Simulation summary

BaMg2S3 (Cmcm, #63)
functional: the RPA on formation and cohesion (on r2SCAN's orbitals)
formation energy by the RPA: -1.76 eV per atom
cohesive energy by the RPA: 3.88 eV per atom

bowieite (rhodium sesquisulfide)
functional: the RPA on formation and cohesion (on r2SCAN's orbitals)
formation energy by the RPA: -0.55 eV per atom
cohesive energy by the RPA: 4.45 eV per atom
observed: formation enthalpy -260 kJ/mol (298 K, thermochemical tables), cohesive energy 4.61 eV per atom

uzonite (tetraarsenic pentasulfide)
functional: the RPA on formation and cohesion (on r2SCAN's orbitals)
formation energy by the RPA: -0.18 eV per atom

Si3B2N6 (R-3c)
functional: the RPA on formation and cohesion (on r2SCAN's orbitals)
formation energy by the RPA: -0.61 eV per atom
cohesive energy by the RPA: 5.45 eV per atom

V3Zn (Cmmm)
functional: the RPA on formation and cohesion (on r2SCAN's orbitals)
formation energy by the RPA: 0.00 eV per atom